Simulation summary

In experiments on CdTe (P63mc), the band gap is 1.47 eV (film, UV-Vis absorption). Within HSE06@PBE, wurtzite cadmium telluride (at 4.5 GPa) is found to have a calculated smallest valence-to-conduction band gap at the same k-point of 1.692 eV.
A (010)-oriented surface of orthorhombic Al₂BaSi₂ (space group Pnma, No. 62) (8.5 Å thin film) was studied in WC, where its calculated smallest valence-to-conduction band gap at the same k-point equals 0.504 eV.
tetragonal O₉Pb₃Ti₂Zr (space group P4mm, No. 99) (+1% [001] uniaxial strain) was studied in DFT-LDA, where its calculated smallest valence-to-conduction band gap at the same k-point equals 1.871 eV.
beta-lithium nitride (space group P6₃/mmc, No. 194) was studied in PBEsol+SOC, where its calculated smallest valence-to-conduction band gap at the same k-point equals 2.168 eV.
A (112̄0)-oriented surface of trigonal BeSe₂Zn (space group P3m1, No. 156) (3.9 Å thin film) was studied in HSE06@PBE, where its calculated smallest valence-to-conduction band gap at the same k-point equals 4.300 eV.
In the lab, BaS (Fm-3m) shows a smallest direct gap of 3.94 eV (NaCl type, single crystal, 2 K, direct gap at X point). B1 barium sulfide was studied in GW (G0W0 from PBEsol), where its calculated smallest valence-to-conduction band gap at the same k-point equals 3.516 eV.
When In0.5Al0.5P (alloy, F-43m) is measured, the smallest direct gap is 2.61 eV (film, 6e+17 carriers per cm³, p-type cladding layer in laser structure, photoreflectance). trigonal ordered In₀.₅Al₀.₅P (space group P3m1, No. 156) (biaxially strained by -1.6% in the (0001) plane) was studied in HSE06@PBE, where its calculated smallest valence-to-conduction band gap at the same k-point equals 2.390 eV.
trigonal Al₃AsSb₂ (space group P3m1, No. 156) (+1.5% [0001] uniaxial strain) was studied in GGA-PBEsol, where its calculated smallest valence-to-conduction band gap at the same k-point equals 0.355 eV.
As measured, unstrained C (diamond, Fd-3m) has a smallest direct gap of 7.4 eV (298 K). Within rSCAN, 4H diamond (C) (space group P63/mmc) (+1.6% uniaxial strain along [0001], other dimensions held) is found to have a calculated smallest valence-to-conduction band gap at the same k-point of 5.308 eV.
rhombohedral GeNNaO (space group R3m, No. 160) was studied in HSE06@PBE, where its calculated smallest valence-to-conduction band gap at the same k-point equals 1.613 eV.
In experiments on GaSb (F-43m), the band gap is 0.67 eV (zincblende, 300 K). Within DFT-LDA, gallium antimonide (remark: doubtful: the gap is so narrow that the bands may be crossed or inverted) is found to have a calculated smallest valence-to-conduction band gap at the same k-point of 0.045 eV.
tetragonal ordered Ge₀.₁₂₅Si₀.₈₇₅ (space group I4̄2m, No. 121) was studied in DFT-LDA, where its calculated smallest valence-to-conduction band gap at the same k-point equals 0.570 eV.